| formula | space group | case | theory | result | expt. |
|---|---|---|---|---|---|
| Sn3 Sr1 Te4 | R-3m | temperature: 600, bands: hse06, carriers: holes, doping: 19 | AMSET without the carriers' screening of phonons (r²SCAN's bands fitted to HSE06's, with spin-orbit coupling) | p-type Seebeck coefficient S (10¹⁹ cm⁻³, 600 K, AMSET) 164 μV/K; AMSET-calculated p-type power factor maximized over carrier concentration at 600 K 3.5 μW/(cm K²); AMSET best-axis power factor S²σ at optimal hole doping at 600 K 10.7 μW/(cm K²); p-type power factor anisotropy at 600 K (AMSET, best-axis peak over worst-axis value at the same doping) 4.2; peak p-type ZT at 600 K with an assumed lattice thermal conductivity 0.19 | - |
| YMn4Ga4Al4 | I4/mmm | - | r2SCAN meta-GGA | absorption cross section per unit volume of a small sphere in water from 400 to 700 nm 14 μm²/μm³; absorption cross section per unit volume of a small sphere in water from 700 to 1350 nm 6.0 μm²/μm³ | - |
| SrCaCu | C2/m | - | r2SCAN meta-GGA | ε_1 at 633 nm -8.4; dielectric loss factor ε″ at 633 nm wavelength 5.9 | - |
| CdSb-type zinc monoantimonide | - | - | r2SCAN meta-GGA | bulk-to-shear modulus ratio 1.58; speed of longitudinal sound waves 4.01 km/s; transverse sound velocity 2.35 km/s; mean acoustic wave velocity 2.61 km/s; Debye temp. 267 K; minimum lattice contribution to the thermal conductivity 0.58 W/m-K | longitudinal speed of sound 3.91 km/s (at room temperature, from ultrasonic elastic constants), transverse speed of sound 2.25 km/s (at room temperature, from ultrasonic elastic constants), mean speed of sound 2.462 km/s (polycrystal, 295 K, Debye average of ultrasonic speeds), Debye temperature 248 K (orthorhombic ZnSb, single crystal, calorimetric, heat capacity) |